Calculated properties

trigonal SiO₂(01-11)/monoclinic TiS₃(001) junction by r2SCAN+rVV10 -> shortest distance across 2.28 Å
Al₄B₆O₁₅ in R3 by DFT (r2SCAN) -> electron mass (in the ab plane) 0.59 m_e, electron mass (along c) 0.70 m_e
ReTiS₃Se in R3m by r2SCAN+D3(BJ) -> elastic constant C13 10.84 GPa, elastic constant C33 66.19 GPa, elastic constant C44 19.45 GPa, largest spin moment on one atom 0.426 μB, Poisson's ratio (Hill average) 0.306
2H-MoSe2 in P63/mmc by r2SCAN+rVV10 -> hole mass (in the ab plane) 0.84 m_e, hole mass (along c) 1.2 m_e; vs expt.: MoSe2 (P63/mmc): hole mass 0.6 m_e (monolayer, 80 K, micro-ARPES)
NpFrS₂ in P6₃/mmc by r2SCAN+rVV10 -> electron effective mass 0.49 electron masses
AgCeAs₂ in P4/nmm, (100)-oriented surface, film 6.1 angstroms in thickness by optPBE-vdW -> magnetic moment 0.1 μB per atom
Fe₂TaTi in P4/mmm by DFT (r2SCAN) -> reflectance (450 nm) 52 %, reflectance (550 nm) 52 %, reflectance (633 nm) 56 %, reflectance (650 nm) 56 %
Zn4B6O12Se in I-43m by DFT (r2SCAN) (remark: signs depend on the cell's orientation) -> Pockels coefficient (r41) 0.40 pm/V
h-tungsten(VI) oxide in P6/mmm, mobile electrons by r2SCAN with spin–orbit coupling (remark: The undoped crystal's own electrons and holes change the coefficient by 10 μV/K or more up to 10¹⁸ per cm³ at 900 K, and the second set's often at heavier doping and lower temperature too. Those values hang on the gap, and on giving electrons and holes the same relaxation time. r2SCAN usually makes a gap too narrow. HSE06 gives these bands a gap of 1.68 eV) -> Seebeck coefficient at 600 K (doping 1e+18 per cm³) -599 μV/K, Seebeck coefficient at 600 K (doping 1e+19 per cm³) -403 μV/K, Seebeck coefficient at 600 K (doping 1e+20 per cm³) -214 μV/K, Seebeck coefficient at 600 K (doping 1e+21 per cm³) -50 μV/K
Zn₂Ir₂NiCoTa₂ in P-4m2 by DFT (r2SCAN) -> sizes of spin moments (with spin-orbit coupling, Co) 1.57 μB, sizes of spin moments (with spin-orbit coupling, Ni) 0.00 μB, net spin moment (with spin-orbit coupling) 0.00 μB per formula unit
C₈H₄P₂ in P2₁/c by TASK -> hole mass (harmonic mean over directions) 1.887 m_e
CoTa₂ in I4/mcm by DFT (r2SCAN) -> density of states within about 0.2 eV of the Fermi level 0.836 states/eV per atom